AcB$_{3}$O$_{6}$ (No. 15)
functional: DFT-r2SCAN
hole self-trapping energy: 0.58 eV
depth of the self-trapped hole's level: 1.86 eV

Na$_{2}$O$_{2}$ (No. 62)
functional: the RPA on the volume (on PBEsol's orbitals)
volume by the RPA: 12.39 Å³ per atom
expt.: Na2O2 (P-62m): volume 12.40 Å³/atom (diffraction)

CrTeCl (No. 156)
functional: r2SCAN+rVV10
density: 4.81 g/cm³
energy above competing phases: 19 meV/atom
cohesive energy: 3.46 eV/atom

ilmenite NaSbO3 (R-3), +0.5% biaxial strain in the (0001) plane
functional: DFT (LDA)
remark: doubtful
hole mass (harmonic mean over directions): 4.414 m_e

BiSbI6 (P312), sheet, 3 layers
functional: r2SCAN+D3(BJ)
cleavage energy: 0.18 J/m2

Hf$_{2}$ZrS$_{6}$ (No. 162)
functional: DFT-r2SCAN
net magnetic moment: 0.00 μB/atom

Yb$_{2}$NiH (No. 63)
functional: DFT-r2SCAN
theoretical band gap: 0.00 eV

PbZr$_{3}$Si$_{4}$O$_{16}$ (No. 8)
functional: r2SCAN+rVV10
net magnetic moment: 0.00 μB/atom

ordered Hf$_{0.5}$Zr$_{0.5}$N (No. 194)
functional: DFT-r2SCAN
formation energy: -1.91 eV/atom

NaTaO$_{2}$ (No. 194)
functional: DFT-r2SCAN
density: 9.05 g/cm³
energy above competing phases: 17 meV/atom
cohesive energy: 6.12 eV/atom

zincblende ZnTe, biaxially strained by -1.2% in the (001) plane
functional: DFT (LDA)
mean electron effective mass: 0.08 m_e
expt.: unstrained ZnTe (F-43m): electron mass 0.13 m_e

Re3Te2Se2Br (P-1), sheet, 2 layers
functional: PBE+D3(BJ)
cleavage energy: 0.42 J/m2

LuPdAs (P-62m)
functional: PBEsol, at 300 K with vibrations
volume at 300 K with vibrations by PBEsol: 18.07 Å³ per atom

RbVSe$_{2}$ (No. 70), nonmagnetic calculation
functional: r2SCAN+rVV10
formation energy: -1.11 eV/atom

BaThBr$_{6}$ (No. 148)
functional: DFT-HSE06
theoretical band gap: 5.34 eV

YBiOSe$_{2}$ (No. 129), temperature: 300
functional: Boltzmann equation in PET-MAD (on a structure that the potential relaxed and DFT didn't)
free path beyond which half of the heat is carried at 300 K by the Boltzmann equation in a learned potential: 6.6 nm